- Nb2IrSe6 [C2/m]: r2SCAN+rVV10 average volume per atom 22.2 Å^3/atom
- tetragonal Sc5NbZn4 [P4/mmm]: r2SCAN calculated band gap E_g 0.00 eV
- tetragonal YCo2RhB [P4/mmm]: r2SCAN + spin-orbit coupling local orbital moment on Co for spin quantisation along the a axis 0.049 Bohr magnetons, local orbital moment on B for spin quantisation along the a axis 0.001 Bohr magnetons
- tetragonal Ti8AlC4 [I4/m]: r2SCAN maximum phonon wavenumber 680 cm-1, mean vibrational frequency 360 cm-1, Debye temperature from the mean lattice vibrational frequency 690 K, max. phononic bandgap width 159 cm-1, zero-point energy 66.9 meV/atom, specific heat capacity at constant volume c_V (T = 298 K) 0.543 J/g·K
- rhombohedral Mg2Hg5S7 [R3m]: HSE06 lowest optical-branch frequency at the BZ center (negative for an imaginary mode) 17.73 cm-1
- orthorhombic Hf2ZrCu4Ge4 [Immm]: r2SCAN unscreened Drude plasma energy 3.57 eV, minimum unscreened plasma energy over polarizations 3.28 eV, lowest-energy plasmon 17.23 eV, total solar absorptance of an opaque surface 48 %, T_lum (film thickness 10 nm) 21 %, spectral width of the hyperbolic regime 0.00 eV
- triclinic Sr4CoMn2O9 [P1]: r2SCAN+U and HSE06 (remark: signs depend on the cell's orientation) piezoelectric coefficient e11 -0.02 C/m², piezoelectric coefficient e12 0.00 C/m², piezoelectric coefficient e13 0.00 C/m², piezoelectric coefficient e14 0.00 C/m², piezoelectric coefficient e15 -0.01 C/m², piezoelectric coefficient e16 0.00 C/m²
- monoclinic SbB3O6 [C2], n-type carriers: HSE06 + spin-orbit coupling maximum PF/τ at 300 K 4.0 ×10¹⁰ W/(m K² s), maximum PF/τ at 600 K 10 ×10¹⁰ W/(m K² s), maximum PF/τ at 900 K 18 ×10¹⁰ W/(m K² s)
- α-nitrogen (N), at 2 GPa: HSE06+D3 cell parameter a 5.141 Å, density ρ 1.369 g/cc, average distance from each atom to its closest neighbor 1.101 Å; vs observed: N (cubic, Pa-3) at ambient pressure: a = 5.66 Å; N2 (α (cubic), Pa-3) at ambient pressure: density = 1.0265 g/cm³ (low temperature)
- pyrophanite (MnTiO3) [R-3]: r2SCAN average volume per atom 10.7 Å^3/atom; vs observed: volume = 10.89 Å³/atom (diffraction)
- Pt3Sn contact on zinc oxide (0001): r2SCAN with HSE06 band edges (remark: this method failed its lab check) Schottky barrier height for electrons 0.53 eV, Schottky barrier height for holes 1.96 eV
- monoclinic C5H13ClN2O [P21]: r2SCAN+rVV10 mean Bader atomic volume of carbon 7.5 Å3, mean Bader atomic volume of hydrogen 5.0 Å3, mean Bader atomic volume of oxygen 17.5 Å3, mean Bader atomic volume of nitrogen 14.7 Å3, mean Bader atomic volume of chlorine 33.4 Å3